With r2SCAN meta-GGA, we obtain for Sr6Ga2RuO12 in #12 a gap slope with pressure of -2.4 meV/GPa, a calculated gap slope with log volume of 0.30 eV, a log moment slope with log volume of 0.29 and a hydrostatic bulk modulus of 123 GPa. Calculations on InAlIrO6 in #163 with r2SCAN meta-GGA yield a gap slope with pressure of -3.4 meV/GPa, a calculated gap slope with log volume of 0.61 eV, a calculated least direct gap slope with log volume of 0.63 eV, a log moment slope with log volume of 0.20 and a hydrostatic bulk modulus of 177 GPa. With r2SCAN meta-GGA, we obtain for Ca2Pb in Pnma a gap slope with pressure of -128 meV/GPa, a calculated gap slope with log volume of 3.74 eV, a calculated least direct gap slope with log volume of 3.74 eV and a hydrostatic bulk modulus of 29.3 GPa. With r2SCAN meta-GGA, we obtain for AgScS2 in #156 a gap slope with pressure of -31.1 meV/GPa, a calculated gap slope with log volume of 2.30 eV, a calculated least direct gap slope with log volume of 1.01 eV and a hydrostatic bulk modulus of 74.0 GPa. With r²SCAN+rVV10, we obtain for CsPO2S in P-1 a gap slope with pressure of 117 meV/GPa, a calculated gap slope with log volume of -2.16 eV, a calculated least direct gap slope with log volume of -2.16 eV and a hydrostatic bulk modulus of 18.5 GPa. With r²SCAN+rVV10, we obtain for KAs2 in #12 a gap slope with pressure of 75.4 meV/GPa, a calculated gap slope with log volume of -1.92 eV, a calculated least direct gap slope with log volume of -1.87 eV and a hydrostatic bulk modulus of 25.4 GPa. With r2SCAN meta-GGA, we obtain for AcSeF in P63/mmc a gap slope with pressure of -34.2 meV/GPa, a calculated gap slope with log volume of 2.59 eV, a calculated least direct gap slope with log volume of 2.59 eV and a hydrostatic bulk modulus of 75.7 GPa. With r2SCAN meta-GGA, we obtain for HfTiFe2Ir2Al2 in #115 a gap slope with pressure of 4.3 meV/GPa, a calculated gap slope with log volume of -0.95 eV, a calculated least direct gap slope with log volume of -0.99 eV and a hydrostatic bulk modulus of 222 GPa. Calculations on V3O4F2 in Pc with r²SCAN+U yield a gap slope with pressure of -11.2 meV/GPa, a calculated gap slope with log volume of 2.00 eV, a calculated least direct gap slope with log volume of 2.67 eV, a log moment slope with log volume of 0.19 and a hydrostatic bulk modulus of 178 GPa. When EuH2 (Pnma) is measured, the bulk modulus is 39.9 GPa (powder, compression in helium). With r2SCAN meta-GGA, we obtain for europium(II) hydride (EuH2) in #62 a gap slope with pressure of -15.2 meV/GPa, a calculated gap slope with log volume of 0.68 eV, a calculated least direct gap slope with log volume of 0.63 eV, a log moment slope with log volume of 0.00 and a hydrostatic bulk modulus of 44.8 GPa. Calculations on low-temperature orthorhombic La2NiO4 with r²SCAN+U yield a gap slope with pressure of -77.5 meV/GPa, a calculated gap slope with log volume of 10.7 eV, a calculated least direct gap slope with log volume of 10.7 eV, a log moment slope with log volume of 0.08 and a hydrostatic bulk modulus of 139 GPa. Calculations on CuV2Te2O10 in P-1 with r2SCAN meta-GGA yield a gap slope with pressure of -29.2 meV/GPa, a calculated gap slope with log volume of 1.71 eV, a calculated least direct gap slope with log volume of 1.62 eV, a log moment slope with log volume of 0.20 and a hydrostatic bulk modulus of 58.4 GPa. With r2SCAN meta-GGA, we obtain for AgSiF5 in #15 a gap slope with pressure of 2.2 meV/GPa, a calculated gap slope with log volume of -0.08 eV, a calculated least direct gap slope with log volume of -0.79 eV and a hydrostatic bulk modulus of 36.2 GPa. As measured, GaF3 (R-3c) has a bulk modulus of 28 GPa (powder, angle-dispersive X-ray diffraction up to 10 GPa). Calculations on GaF3 in R-3c with r2SCAN meta-GGA yield a gap slope with pressure of 96.3 meV/GPa, a calculated gap slope with log volume of -3.63 eV, a calculated least direct gap slope with log volume of -4.26 eV and a hydrostatic bulk modulus of 37.7 GPa. With r²SCAN+U, we obtain for K2CrOF5 in Cmcm a gap slope with pressure of 12.0 meV/GPa, a calculated gap slope with log volume of -0.27 eV, a calculated least direct gap slope with log volume of -0.27 eV, a log moment slope with log volume of 0.05 and a hydrostatic bulk modulus of 22.7 GPa. With r2SCAN meta-GGA, we obtain for CoRuSb4 in #10 a gap slope with pressure of -6.1 meV/GPa, a calculated gap slope with log volume of 0.68 eV, a calculated least direct gap slope with log volume of 2.10 eV, a log moment slope with log volume of 8.93 and a hydrostatic bulk modulus of 112 GPa. Calculations on Mg2HfZrN4 in #10 with r2SCAN meta-GGA yield a gap slope with pressure of -8.7 meV/GPa, a calculated gap slope with log volume of 1.68 eV, a calculated least direct gap slope with log volume of 1.68 eV and a hydrostatic bulk modulus of 192 GPa. With r²SCAN+rVV10, we obtain for C30H20Co2N6O8 in P-1 a gap slope with pressure of 22.7 meV/GPa, a calculated gap slope with log volume of -0.36 eV, a calculated least direct gap slope with log volume of -0.42 eV, a log moment slope with log volume of 0.02 and a hydrostatic bulk modulus of 15.9 GPa.